crystal; theory; Sommerfeld coefficient γ in r2SCAN [mJ/(mol K²)]; measured
cubic TaC; r2SCAN with the coupling to phonons; 2.75; Sommerfeld coefficient 3.1 mJ/(mol K²) (from the normal state's heat capacity, on a pressed powder)
delta-TiN; r2SCAN with the coupling to phonons; 3.36; Sommerfeld coefficient 3.3 mJ/(mol K²) (B1, low-temperature specific heat)